DFT results

potassium (K) (Im-3m), +1% uniaxial strain along [110]
functional: DFT-LDA
volume: 58.7 Å³ per atom
experiment: unstrained K (Im-3m): volume 72.23 Å³/atom (78 K, diffraction)

Mg3MnO4 (R-3m)
functional: r2SCAN+U
volume: 9.7 Å³ per atom

SnSSe (P3m1), 2D sheet, 4 layers
functional: PBE+D3(BJ)
cleavage energy: 0.33 J/m²

WV2 (Fd-3m)
functional: DFT (PBEsol)
bulk modulus: 252 GPa

LuPtSi (F-43m)
functional: r2SCAN meta-GGA
calculated band gap: 0.00 eV

CrB-type vanadium monoboride
functional: r2SCAN meta-GGA
spin polarisation of the current, negative for the minority spin: 0.0 %

Sc3Be8P8 (C2/m)
functional: r2SCAN meta-GGA
formation energy: -0.77 eV per atom

YZr2S4 (C2/m)
functional: r2SCAN meta-GGA
least plasma energy over polarisations: 2.77 eV
share of sunlight that a flat surface absorbs: 50 %
transmittance of daylight through a film 200 nm thick: 0.0 %